First-principles data

HSE run on Ba12Hf6Zr5TiO36 [No. 12] finished: calculated min. direct gap = 4.53 eV, calculated Eg (with SOC) = 4.44 eV
HSE run on RbNi2S3 [R-3m] finished: calculated min. direct gap = 1.50 eV, calculated Eg (with SOC) = 1.39 eV
HSE run on spinel CuInSnS4 [No. 74] finished: calculated min. direct gap = 1.50 eV, calculated Eg (with SOC) = 1.31 eV [observed: CuInSnS4 (I-4): band gap 1.4 eV (nanostructure, UV-vis absorption); CuInSnS4 (alloy, Fd-3m): band gap 1.52 eV (UV-vis-NIR spectroscopy)]
HSE run on As2Se2S [No. 12] finished: calculated min. direct gap = 1.28 eV, calculated Eg (with SOC) = 1.09 eV [observed: As2Se2S (amorphous): optical gap 1.62 eV (298 K, photon energy where absorption coefficient is about 8 cm-1, optical transmission)]
HSE run on SnV2WO8 [Cmmm] finished: calculated min. direct gap = 1.21 eV, calculated Eg (with SOC) = 1.20 eV
HSE run on K2TeF6 [No. 136] finished: calculated min. direct gap = 5.51 eV, calculated Eg (with SOC) = 5.28 eV, calculated Eg^dir (with SOC) = 5.28 eV
HSE run on AgCuSbS4 [Imma] finished: calculated min. direct gap = 0.71 eV
HSE run on LiBiBr4 [No. 12] finished: calculated min. direct gap = 3.17 eV, calculated Eg (with SOC) = 2.28 eV, calculated Eg^dir (with SOC) = 2.43 eV
HSE run on SrCuPuSe3 [No. 63] finished: calculated min. direct gap = 1.39 eV
HSE run on CsLiPb2Br6 [R3] finished: calculated min. direct gap = 3.40 eV, calculated Eg (with SOC) = 2.30 eV, calculated Eg^dir (with SOC) = 2.42 eV
HSE run on CsVAt3 [No. 194] finished: calculated min. direct gap = 3.52 eV, calculated Eg (with SOC) = 3.31 eV
HSE run on C10H12N4O3 [No. 4] finished: calculated min. direct gap = 4.15 eV, calculated Eg (with SOC) = 4.15 eV